1. Mg2SbBr [R-3m]: PBE volume 27.2 Å³/atom
2. trigonal GaAl2P2As [P3m1], ε_biax = +2% in the (0001) plane: LDA volume 21.3 Å³/atom
3. monoclinic Fe2Ge2Se7 [C2]: r²SCAN volume 26.3 Å³/atom
4. rhombohedral AlBP2 [R3m], -2% axial strain in the [11-20] direction: LDA volume 15.5 Å³/atom
5. face-centered cubic Ti: PBEsol volume 16.7 Å³/atom; vs lab value: Ti (P63/mmc): volume = 17.66 Å³/atom (diffraction)
6. orthorhombic iron nickel silicide (FeNiSi) [Pnma]: PBE volume 11.4 Å³/atom
7. orthorhombic SnSiO4 [Cmmm], -1% axial strain in the [100] direction: LDA volume 9.7 Å³/atom
8. β-GaSe [P6_3/mmc]: r2SCAN+D4 volume 24.7 Å³/atom; vs lab value: volume = 24.24 Å³/atom (diffraction)
9. triclinic Bi(HF2)F4 [P-1]: r2SCAN+rVV10 volume 12.4 Å³/atom
10. monoclinic sodium indium selenide (NaInSe2) [C2/m]: LDA volume 22.8 Å³/atom; vs lab value: NaInSe2 (R-3m): volume = 23.79 Å³/atom (diffraction)
11. monoclinic Ag4ICl5 [C2/m]: r2SCAN+D4 volume 23.3 Å³/atom
12. orthorhombic SrLaCuCoO5 [Pmm2]: HSE06 volume 12.6 Å³/atom
13. trigonal manganese chromium telluride (MnCrTe2) [P-3m1]: PBE volume 22.7 Å³/atom
14. Ba2N [R-3m], +2.4% biaxial strain in the (0001) plane: MACE-MPA-0 (machine-learned potential) volume 37.2 Å³/atom; vs lab value: unstrained Ba2N (R-3m): volume = 35.03 Å³/atom (293 K, diffraction)
15. Al, P = 5 GPa: PBE volume 15.6 Å³/atom; vs lab value: Al (Fm-3m) at ambient pressure: volume = 16.41 Å³/atom (diffraction)
16. RhNi2Cu2 [I4/mmm]: PBEsol volume 11.5 Å³/atom